Calculated properties

crystal & symmetry & case & functional & remark & result & experiment \\
\hline
Rh$_{2}$ZnIn & Fm-3m, no. 225 & - & r²SCAN & - & average atomic basin volume of rhodium from Bader analysis 17.2 Å3; average atomic basin volume of zinc from Bader analysis 11.3 Å3; average atomic basin volume of indium from Bader analysis 14.0 Å3 & - \\
SrPbCu$_{2}$As$_{2}$ & P-3m1, no. 164 & - & LDA & doubtful: it includes the strain energy of another functional's geometry & heat of formation -0.40 eV/atom & - \\
AsBi3P2 & Cm & - & AFQMC & - & cohesive energy 2.860 eV/atom & - \\
sulvanite-type Cu$_{3}$NbS$_{4}$ & - & - & optB86b-vdW & - & unit-cell parameter a 5.459 Å & a = 5.501 Å (powder XRD) \\
La$_{2}$Au$_{3}$Al & Fmmm, no. 69 & - & r²SCAN & - & CIE 1976 lightness 80; CIELAB a* (+ red, − green) 0.00; b* 12; CIELAB chroma C* 12 & - \\
SrCO$_{3}$ & R3m, no. 160 & under uniaxial strain of +2% in the [1-100] direction, other dimensions fixed & BEEF-vdW & - & lowest zone-center optical phonon frequency (negative if imaginary) 36.04 cm⁻¹ & - \\
CeNH & F-43m, no. 216 & - & r²SCAN & - & heat of formation -1.20 eV/atom & - \\
Rb$_{4}$Pa$_{3}$PuSe$_{8}$ & R-3m, no. 166 & - & r2SCAN+rVV10 & - & cell volume per atom 31.0 Å3/atom & - \\